DFT (r2SCAN) predicts that Mg2Si in Fm-3m has a formation energy of -0.20 eV per atom. In the lab, Mg2Si (Fm-3m) shows a formation enthalpy of -67 kJ/mol.

hybrid DFT (HSE06) predicts that Tb$_5$O$_4$(SeO$_3$)$_2$Cl$_3$ in No. 12 (remark: 4f levels left out) has a calculated least direct gap of 5.68 eV.

MACE-MPA-0 (machine-learned potential) gives W3Ta in P42/mmc a lowest optical phonon at the zone centre (negative if imaginary) of 65.32 cm⁻¹.

PBE with spin-orbit coupling, by independent particles and with the shift to HSE06's gap gives sperrylite (PtAs$_2$) (gap: HSE06, wavelength: 589, thickness: 500) an electronic permittivity by independent particles with spin-orbit coupling of 22.28.

r2SCAN+rVV10 gives MgHfN$_2$ in No. 166 a density of 8.60 g/cm³ and a cohesive energy of 6.25 eV/atom.

DFT (r2SCAN) predicts that MgPd4Ga3 in Im-3m has a width of the hyperbolic range of photon energy of 0.00 eV, a chroma C* of 14, a lightness L* of 73, a redness a* of 13, a yellowness b* of 5 and a least plasma energy over polarisations of 7.25 eV.

DFT (r2SCAN) gives Ba5O4(O2) in I4mm (remark: without LO-TO splitting) a highest zone-center phonon frequency of 913 cm⁻¹.

PBEsol+DMFT at 600 K with U = 7.4 eV and a fixed double counting predicts that Co$_2$Be in No. 140 (u: 7.4, double counting: fixed, kelvin: 600) has a magnetic ions' share of the states at the poorer edge of the gap by DMFT, taken as 0 if there is no gap or a wide band sets it of 0.0 %.

hybrid DFT (HSE06) predicts that Zn3PI3 in P31 has a calculated least direct gap of 3.05 eV.

DFT (r2SCAN) predicts that Li$_2$Ni$_3$O$_6$ in No. 12 has a net magnetic moment of 0.00 μB per atom.

r2SCAN+U predicts that LaFeO3 in Im-3 has a largest atomic moment of 3.91 μB, a magnetisation of 0.00 T and a lead of parallel spins over the best other order of -269 meV per magnetic atom. When LaFeO3 (Pnma) is measured, the ordered moment is 4.6 μB (for Fe). When LaFeO3 (orthoferrite (perovskite), Pnma) is measured, the saturation magnetisation is 0.00829 T (298 K, weak net moment of canted antiferromagnet).

DFT (LDA) gives a sheet of CrPI (two layers, parallel, P over a hollow) a density of states within about 0.2 eV of the Fermi level of 0.661 states/eV per atom, a spin polarisation near the Fermi level of 70.72 %, a largest spin moment on one atom of 2.112 μB and a binding energy of the two layers of 0.392 J/m².

DFT (LDA) predicts that CdAlInSe$_4$ in No. 82 has a hole mass (harmonic mean over directions) of 0.289 m_e, a shear modulus (Hill average) of 20.46 GPa, a Young's modulus (Hill average) of 52.17 GPa, an elastic constant C11 of 54.32 GPa, an elastic constant C12 of 31.26 GPa and an elastic constant C13 of 30.28 GPa.

DFT (PBEsol) gives ordered PbTe$_{0.75}$S$_{0.25}$ in No. 221 a formation energy of -0.36 eV per atom.

rev-vdW-DF2 gives SnP$_2$Se$_2$S$_4$ in No. 1 a volume of 23.7 Å³ per atom.

DFT (r2SCAN) predicts that HoOF in No. 216 (remark: 4f moments left out) has a net magnetic moment of 0.00 μB per atom.

PBE+D3(BJ) predicts that a two-dimensional crystal of orthorhombic SiP$_2$ in No. 55 (2-layer-thick film) has a cleavage energy of 0.46 J/m².

an optimally tuned hybrid (PBE-based, with a spin-orbit correction) predicts that BaSb$_2$Xe$_5$F$_{22}$ in No. 69 has a calculated excess of the least direct gap over the band gap, by the optimally tuned hybrid of 0.13 eV.

DFT (r2SCAN) gives KW$_2$O$_6$ in No. 83 a density of 7.18 g/cm³, an energy above competing phases of -4 meV/atom, a cohesive energy of 6.14 eV/atom and a states at Fermi level of 0.16 per eV per atom.

DFT (PBE) predicts that W$_2$Os$_5$AlB$_2$ in No. 127 has a density of 17.70 g/cm³, an energy above competing phases of 11 meV/atom, a cohesive energy of 7.70 eV/atom and a states at Fermi level of 0.27 per eV per atom.

DFT (r2SCAN) predicts that the (100) surface plane of rutile (TiO$_2$) (film thickness 4.6 Å) has a surface ionization energy of 8.39 eV. Measurements on TiO2 (P42/mnm) find a surface ionisation energy of 8.2 eV ((110) face).

DFT (r2SCAN) predicts that RbN$_3$ in No. 123 (at p = 8 GPa) has a mean electron effective mass of 0.59 electron masses.

DFT (LDA) gives a two-dimensional crystal of GeBi$_2$Te$_4$ in No. 160 (2-layer-thick film) a cleavage energy of 0.37 J/m².

DFT (PBE) predicts that YS in Fm-3m (on the lattice of YSe) has a calculated band gap of 0.00 eV. Experiment gives unstrained YS (Fm-3m) a band gap of 0 eV (a metal, no gap).

DD-r2SCANH with spin-orbit coupling predicts that CaZrO$_3$ in No. 161 has an excess of the least direct gap over the band gap by DD-r2SCANH of 0.10 eV.

r2SCAN+rVV10 gives Na$_4$Fe$_2$BeAs$_4$ in No. 121 a density of 3.91 g/cm³, an energy above competing phases of 64 meV/atom and a cohesive energy of 3.16 eV/atom.

r2SCAN+rVV10 gives α-Hg$_2$MoO$_4$ a mean electron effective mass of 0.64 electron masses.

DFT (r2SCAN) predicts that WMoSi in No. 160 has a lowest optical phonon at the zone centre (negative if imaginary) of 47.35 cm⁻¹.

PBE+D3(BJ) predicts that a two-dimensional crystal of MoReS$_4$ in No. 6 (2-layer-thick film) has a cleavage energy of 0.59 J/m².

DFT (PBE) predicts that MnTiO$_4$ in No. 109 has a density of 4.60 g/cm³ and a cohesive energy of 5.94 eV/atom.

a fit to the RPA's screening (on r2SCAN's bands) predicts that Na$_2$Li$_2$AgCl$_5$ in No. 71 has an inverse range of the screening of 1.29 Å⁻¹.

DFT (LDA) predicts that SrCu$_2$Se$_2$ in No. 139 has an elastic constant C33 of 127.9 GPa, an elastic constant C44 of 15.85 GPa, a Poisson's ratio (Hill average) of 0.349, a longitudinal speed of sound in a polycrystal of 4.080 km/s, a transverse speed of sound in a polycrystal of 1.966 km/s and an elastic Debye temperature of 247.5 K.